compound  symmetry  system  method  remark  computed band gap [eV]  lab value
MnThI6  P-31m  -  r²SCAN+U+rVV10  -  2.5  -
Pd2CoNi4  Imm2, orthorhombic  -  PBEsol  -  0.0  -
Ti3MnRh4  P4/mmm, tetragonal  -  r²SCAN  -  0.0  -
NiRhGaAl  Pmmm, orthorhombic  -  r²SCAN  -  0.0  -
IrSbSe  P2_1/c, monoclinic  -  HSEsol  -  0.8  -
CoTaTe4  Pmn2_1, orthorhombic  -  HSE06  -  0.0  -
YOF (yttrium oxide fluoride)  P6_3/mmc, hexagonal  -  r²SCANh  -  5.4  YOF (R-3m): band gap 7.2 eV (powder)
YCoNiSi2  I-4m2, tetragonal  -  HSE06  -  0.0  -
FeIr2Pt  P2/m, monoclinic  -  HSE06  -  0.0  -
Hf3MnN(110) slab  Cmcm, orthorhombic  6.2 Å film  PBEsol+DMFT  -  0.0  -
Hg2Zn3Te5  R3m, rhombohedral  -  r²SCAN  -  0.5  -
EuTiV2O8  C2, monoclinic  -  r²SCAN  -  0.0  -
BaTe (barium monotelluride)  P6_3/mmc, hexagonal  at 1.5 GPa  HSE06  -  2.4  -
Ta4PtNi  P4/mcc, tetragonal  -  HSE06  -  0.0  -
Sr2SiO4 (distrontium silicate)  P2_1/m, monoclinic  at 4 GPa  SCAN  -  5.6  -
LaPaTe4  P2_1/m, monoclinic  -  HSE06  -  0.0  -
RbErS2  R-3m, rhombohedral  -  GW (G0W0 from r²SCAN)  4f levels left out  4.1  -
GeAsSe  Pnna, orthorhombic  +2.25% uniaxial strain along [010]  RS-DDH  -  2.1  -
Tl2CdGeSe4  I-42m  -  HSE06  -  1.1  band gap 1.52 eV (polycrystal, 300 K, optical absorption)
Ca2Pb2Te3S  I4/mmm  -  HSE06  -  1.4  -
YbSc3(BO3)4  P-1, triclinic  -  HSE06  -  4.8  -
La2In3AgS8  Imm2  -  HISS  -  1.5  -
Ca3Ni2Rh2As4  P-3m1  -  HSE06  -  0.0  -
C26H28CoF2N4O10  P-1, triclinic  -  HSE06  -  4.3  -